Simulation summary

Sr6AgIn [Fmmm] | DFT (r2SCAN) | DOS near E_F (about ±0.4 eV) 0.898 states/eV per atom
SrNiSn [C2/m] | DFT (r2SCAN) | g(E_F) 0.61 per eV per atom
Sr3RhAu2 [No. 62] | DFT (r2SCAN) | electric field gradient (EFG) V_zz at rhodium nuclei 5.31 ×10²¹ V/m²
ferroselite (FeSe2) | DFT (PBEsol) | enthalpy of formation -0.5 eV/atom [measured: formation enthalpy -108.7 kJ/mol (powder, 298.15 K, assessed thermochemical data)]
Zn2Si2SbAs3 [C2], self-trapped electron | DFT (r2SCAN) (remark: no self-trapped carrier was found) | self-trapping energy 0.00 eV
SrYCuTe3 [No. 63] | r²SCAN+rVV10 shifted to the HSE06 gap | static refractive index n(0) 2.85 | electronic part of the relative permittivity (ε_el) 8.13 | index of refraction at 589 nm 3.28 | static electronic birefringence 0.068 | birefringence (λ = 589 nm) 0.050 | lowest photon energy with direct absorption coefficient α_dir ≥ 1 μm⁻¹ 1.87 eV
Y4AsP2S [No. 10] | DFT (r2SCAN) | single-crystal elastic constant C11 170 GPa | single-crystal elastic constant C12 43.5 GPa | single-crystal elastic constant C13 56.6 GPa | single-crystal elastic constant C22 170 GPa | single-crystal elastic constant C23 56.8 GPa | single-crystal elastic constant C33 155 GPa
PtTe5(100) surface [No. 10], slab thickness = 5.1 Å | hybrid DFT (HSE06) | E_vac − E_F 5.2 eV
Zr4SnSe5Te5 [No. 156], Bi_Te center (site 5 of 5), 1 of 15 replaced | r²SCAN+D3(BJ) | substitution energy 1.9 eV
Li2W2O7 [No. 2], temp. 300 K | DFT (r2SCAN) | median phonon group velocity (heat-carrying modes, κ_max direction) 1.9 km/s | median phonon lifetime (heat-carrying modes, κ_max direction) 19 ps
La10Ga3Te3 [P-62m] | DFT (r2SCAN) | electric field gradient (EFG) V_zz at gallium nuclei -2.84 ×10²¹ V/m² | EFG asymmetry parameter η at the Ga site 0.75 | magnitude of the Ga quadrupole coupling constant 11.7 MHz | Ga NQR frequency ν_NQR (highest line) 6.39 MHz | electric field gradient (EFG) V_zz at tellurium nuclei 3.74 ×10²¹ V/m² | EFG asymmetry parameter η at the Te site 0.24
ZrSiO4 [No. 141], Cr diffusing interstitially, zircon-type, charge state +3, unpaired electrons: 3 | hybrid DFT (HSE06) | migration energy barrier along the [0 0 1] direction 1.35 eV
cubic BaFeO3, +1.2% (111) biaxial strain | PET-OMat-S (machine-learned potential) | lowest zone-center optical phonon frequency (negative if imaginary) 155.3 cm⁻¹
CuGa2AsSe2 [No. 119] | DFT (r2SCAN) | electric field gradient (EFG) V_zz at selenium nuclei -19.4 ×10²¹ V/m² | EFG asymmetry parameter η at the Se site 0.75
Si0.5Ge0.5/Si(110) heterojunction with Sb on an interfacial Ge or Si site, 0.6 × 10¹⁴ atoms per square centimeter | DFT (r2SCAN) (remark: the alloy is an ordered stand-in) | energy of segregation from the silicon interior to the interface 0.01 eV | energy of segregation to the interface from within Si0.5Ge0.5 0.04 eV
MnPt2Au6 [No. 12] | DFT (r2SCAN) | enthalpy of formation -0.1 eV/atom
In4P3Sb [No. 25], keeping the In4As3Sb lattice | hybrid DFT (HSE06) | lowest zone-center optical phonon frequency (negative if imaginary) 52.01 cm⁻¹
Cd5TeS4 [No. 82] | hybrid DFT (HSE06) | calculated energy gap 1.9 eV [measured: CdS0.8Te0.2 (alloy, wurtzite, P63mc): optical gap 2.0 eV (film, direct allowed transition, optical transmission)]
SrLaAgAu [Amm2] | DFT (r2SCAN) | single-crystal elastic constant C44 14.1 GPa | single-crystal elastic constant C55 20.0 GPa | single-crystal elastic constant C66 20.1 GPa
MgSn2O5 [Cmcm], (100) surface | DFT (r2SCAN) | surface formation energy 1.0 J m⁻²
Ag7Mg [No. 69] | DFT (PBEsol) | Debye temperature from elastic constants 243.5 K
CrF3 [No. 221] | r²SCAN+U | calculated smallest direct gap 3.22 eV
Ca3Au [No. 62] | DFT (r2SCAN) | mean atomic volume 33 Å³ per atom [measured: volume 33.03 Å³/atom (diffraction)]
Zr5Al4 [P63/mcm] | DFT (r2SCAN) | absorptive part of the interband relative permittivity at 0.5 eV 73 | absorptive part of the interband relative permittivity at 0.75 eV 41 | absorptive part of the interband relative permittivity at 1 eV 29 | absorptive part of the interband relative permittivity at 1.25 eV 28 | absorptive part of the interband relative permittivity at 1.5 eV 24 | absorptive part of the interband relative permittivity at 2 eV 19
α-NaFeO2-type KBiS2, Ba_K center | r²SCAN+rVV10 with HSE06 band edges | trap level E_t − E_v (+1/0) 2.13 eV | trap depth E_c − E_t (+1/0) 0.00 eV
CdHgZn2Te4(010) surface [No. 8], slab thickness = 11.1 Å | DFT (PBEsol) | CBM depth below vacuum 3.9 eV
BaAu2GeSe3S [P1] | r²SCAN+rVV10 | single-crystal elastic constant C44 7.9 GPa | single-crystal elastic constant C55 14.8 GPa | single-crystal elastic constant C66 14.8 GPa | single-crystal elastic constant C14 7.1 GPa | single-crystal elastic constant C15 0.1 GPa | single-crystal elastic constant C16 1.0 GPa
Zr2Au3 [No. 129] | DFT-LDA | DOS near E_F (about ±0.2 eV) 0.490 states/eV per atom
Ti2MoMn2AlC4 [No. 187] | DFT (r2SCAN) | shear modulus μ 144 GPa | Young's modulus 356 GPa
YAg2BiS4 [No. 10] | DFT (r2SCAN) | calculated smallest direct gap 1.59 eV | calculated band gap with SOC 0.74 eV
Ag4InP10 [No. 160] | DFT (r2SCAN) | ω_p 2.29 eV | rms Fermi velocity ⟨v_F²⟩^(1/2) 3.44 ×10⁵ m/s | ρ·λ 33.6 ×10⁻¹⁶ Ω m² | lowest free-carrier plasma energy 1.55 eV | ω_p,max 2.58 eV | ρλ along the most favorable axis 26.8 ×10⁻¹⁶ Ω m²
Sc6PdSb2 [P-62m] | DFT (r2SCAN) | g(E_F) 0.72 per eV per atom